First-principles data

1. GaZnAgTe₃ (#8), Li atom occupying a Zn lattice site (Li_{Zn}), growth conditions giving the lowest defect formation energy: r2SCAN+rVV10 with HSE06 band edges defect formation energy at mid-gap -0.08 eV
2. NaFeP2O8 (P-1): r2SCAN+U magnetization M 0.0 μ_B/atom
3. PtPdTeO₆ (#163), 300 K: r²SCAN median group speed of heat-carrying modes in the direction of best heat conduction 2.3 km s⁻¹, median heat-carrier lifetime in the most thermally conductive direction 27 ps
4. IrRh₆V (#123): r²SCAN G 163 GPa, E 413 GPa, lateral contraction ratio ν 0.26, density 13.1 g/cm^3, bulk modulus B 292 GPa, Ranganathan–Ostoja-Starzewski anisotropy index 0.29
5. ScOCl (#59), hole self-trapping: r2SCAN+rVV10 trapping energy 0.78 eV, energy level above the valence band maximum 2.19 eV, energy cost of the lattice distortion 1.41 eV, hopping energy barrier E_hop 0.22 eV
6. Pb₂CdMgSb₄ (#82): r²SCAN heat of formation -0.1 eV per atom
7. NiSi2 (Cmce): r²SCAN zz component of the Ni electric-field-gradient tensor in its principal axis system -0.73 ×10²¹ V/m², ηQ(Ni) 0.26, Ni quadrupolar coupling constant CQ (absolute value) 2.87 MHz, highest nuclear quadrupole resonance frequency of nickel 1.45 MHz
8. Mg₂Sr₂P₃ (#12): r²SCAN bulk elastic modulus 55 GPa
9. Fm-3m Pd(111) on R-3 MgTiO3(0001): r2SCAN+rVV10 shortest interatomic distance across the interface 2.41 Å, interface dipole potential step ΔV 1.10 eV
10. HfZrO4 (Pc), Sc on Hf's site next to Sc on Hf's site, an ordered alloy: HSE (remark: the host may rearrange around Sc_Hf–Sc_Hf(+1); the host may rearrange around Sc_Hf(+1)) E_bind (positive if bound) for Fermi level at the host's own trapped hole's level 0.96 eV
11. WMoIr2Co4 (Amm2): r²SCAN magnetization M 0.4 μ_B/atom
12. Cu2HgSiO4 (Pmn21), -1.5% uniaxial strain along [010]: r²SCAN strain energy per atom 0.599 meV per atom, tension-positive uniaxial stress -0.991 GPa
13. Cd2SnSiAs4 (I-4), As vacancy, in the growth that favours it most: r2SCAN+rVV10 with HSE06 band edges formation energy at the VBM for charge state +3 2.00 eV, formation energy at the VBM for charge state +2 1.67 eV, formation energy at the VBM for charge state +1 1.31 eV, formation energy at the VBM for charge state 0 1.84 eV, formation energy at the VBM for charge state -1 2.41 eV, formation energy at the VBM for charge state -2 3.79 eV
14. InPd₁₂Sc₃ (#123), Zn atom occupying a Pd lattice site (Zn_{Pd}) (site 4 of 5), doped with 8.33% zinc: r²SCAN cell length c 16.15 Å, mean dopant-site bond length (CN = 12) 2.832 Å, change in cell volume per atom -0.137 %
15. CsK₂YbP₂O₈ (#164): r²SCAN μ_Yb 0.93 μ_B
16. GaLu₅S₉ (#2), Ga vacancy defect (Vac_{Ga}), growth conditions giving the lowest defect formation energy: r2SCAN with HSE06 band edges (remark: further charges may be stable) defect formation energy at mid-gap 2.49 eV
17. BaMgAgBi (F-43m): MACE-MPA-0 (machine-learned potential) heat of formation -0.3 eV per atom
18. C₆H₈I₄N₄Pb (#15): r2SCAN shifted to the HSE06 gap + SOC calculated absorption threshold measured from the band-gap energy 0.00 eV, direct absorption onset at α = 10 μm⁻¹ 2.43 eV, absorption coefficient at 589 nm from direct transitions 2.2 per μm, η_max of an ideal 0.5 μm thick solar cell (direct transitions only) 26.9 %
19. Ta₂SrO₆ (#62), structure from r2SCAN relaxation: an optimally tuned hybrid with spin-orbit coupling calculated bandgap 5.5 eV; vs lab value: band gap 4.4 eV (powder, diffuse-reflection absorption spectroscopy)
20. TiZnO₃ (#167): r²SCAN electron effective mass m* 1.30 m_0
21. Ni₃Ag₄Sb₂O₁₀ (#12), 300 K: r2SCAN+U median heat-carrier MFP 110 nm, κ-weighted median phonon speed 3.2 km s⁻¹, median lifetime of the phonons responsible for heat conduction 36 ps
22. InZrCu4 (F-43m): MACE-MPA-0 (machine-learned potential) lowest ω_opt(Γ) (< 0 if imaginary) 82.49 cm⁻¹
23. Zn₃CoSc₈ (#186): r²SCAN volume per atom 20 A^3/atom
24. RhCo₃As₄P₄ (#1): optPBE-vdW (remark: doubtful: it includes the strain energy of another functional's geometry) mixing energy relative to RhAsP and CoAsP in the P21/c structure 13.38 meV per atom
25. GaAgIBr₃ (#1): r2SCAN+rVV10 zz component of the I electric-field-gradient tensor in its principal axis system 53.1 ×10²¹ V/m², ηQ(I) 0.68, I quadrupolar coupling constant CQ (absolute value) 883 MHz, highest nuclear quadrupole resonance frequency of iodine 246 MHz
26. MgPd7Pt4 (P-1): r²SCAN volume per atom 15 A^3/atom
27. 6H-ZnS: HSE volume per atom 20 A^3/atom; vs lab value: ZnS (4-layer polytype, P63mc): volume 19.81 Å³/atom (diffraction)
28. cubic InAs (#216), Cu interstitial (Cuᵢ), growth conditions giving the lowest defect formation energy: r2SCAN+rVV10 with HSE06 band edges defect formation energy at mid-gap 0.84 eV
29. Nd₂ONCl (#156): r²SCAN volume per atom 20 A^3/atom
30. InMgYGe₂ (#156): r²SCAN heat of formation -0.6 eV per atom
31. RhCo₃Cs₂F₁₂ (#12): r2SCAN+U plasma energy ħω_p 0.71 eV, r.m.s. Fermi speed 0.76 ×10⁵ m/s, ρ·λ 78.5 ×10⁻¹⁶ Ω m², ħω_p,min 0.32 eV, maximum plasma energy ħω_p 0.96 eV, resistivity × MFP along the best axis 44.7 ×10⁻¹⁶ Ω m²
32. AlTiRh₂ (#139): r²SCAN resistivity–mean free path product along the worst axis 86.8 ×10⁻¹⁶ Ω m²